DFT results

an estimate of Ce³⁺'s light (PBEsol ΔSCF and a learned potential's force constants) run on Gd₂O₂(CO₃) in Cmcm finished: estimated Ce³⁺ Stokes shift = 0.19 eV, estimated PL linewidth of each Ce(III) doublet component at T = 300 K = 186 meV